Calculated properties

GW (G₀W₀@HSE06) run on Sc2YLaO6 (P4/mmm) finished: calculated minimum direct energy gap = 4.217 eV
r2SCAN run on CsHSe (P21/m), (100) surface, 9.5 Å film finished: calculated minimum direct energy gap = 3.144 eV
HSE06 run on chalcopyrite silver gallium disulfide finished: calculated minimum direct energy gap = 2.253 eV; vs measured: band gap 2.7 eV (77 K, photoluminescence excitation)
EV93 run on ScKO2 (P6_3/mmc) finished: calculated minimum direct energy gap = 4.519 eV
HSE06 run on Zn2GeO4 (zinc orthogermanate) (I-42d), under 9 GPa pressure finished: calculated minimum direct energy gap = 4.088 eV; vs measured: Zn2GeO4 (R-3) at ambient pressure: band gap 4.9 eV (300 K)
HSE06 run on monoclinic digallium trisulfide, +1.12% shear, axes [001] and [010] finished: calculated minimum direct energy gap = 3.000 eV, reciprocal of the direction-averaged inverse hole effective mass = 0.877 m0, ΔE vs. the undeformed cell = 0.434 meV/atom, shear stress component = 0.314 GPa; vs measured: unstrained Ga2S3 (Cc): band gap 2.8 eV
HSE06 run on Ag2MgGeSe4 (I-4) finished: calculated minimum direct energy gap = 1.597 eV
r2SCAN50 run on CdCs2S2 (Ibam), -0.8% isotropic strain within the (010) plane finished: calculated minimum direct energy gap = 5.821 eV
PBE0-1/3 run on LaLiSe2 (R-3m) finished: calculated minimum direct energy gap = 4.457 eV
GW (G₀W₀@HSE06) run on SiO2 (silicon(IV) oxide) (P6_322), +2.25% shear, axes [11-20] and [1-100] finished: calculated minimum direct energy gap = 9.278 eV; vs measured: unstrained SiO2 (P42/mnm): optical gap 8.75 eV (single crystal, 290 K, optical absorption threshold)
B3LYP run on Cu2SiSe3 (Cc), +2.25% biaxial strain in the (010) plane finished: calculated minimum direct energy gap = 1.580 eV
DD-PBE0 run on MgCa2O3 (P-3m1) finished: calculated minimum direct energy gap = 6.924 eV
HSEsol run on ZnTl2F4 (I4/mmm) finished: calculated minimum direct energy gap = 4.663 eV, elastic tensor component C11 = 80.49 GPa, elastic tensor component C12 = 32.72 GPa, elastic tensor component C13 = 28.03 GPa, elastic tensor component C33 = 51.98 GPa, elastic tensor component C44 = -2.18 GPa
HSE06+D3 run on ZrSnSSe3 (P3m1), at 1 GPa finished: calculated minimum direct energy gap = 1.679 eV
HSE06 run on In2LiKSe4 (I-4) finished: calculated minimum direct energy gap = 2.341 eV
LDA run on GeS2 (P42/nmc) finished: calculated minimum direct energy gap = 1.237 eV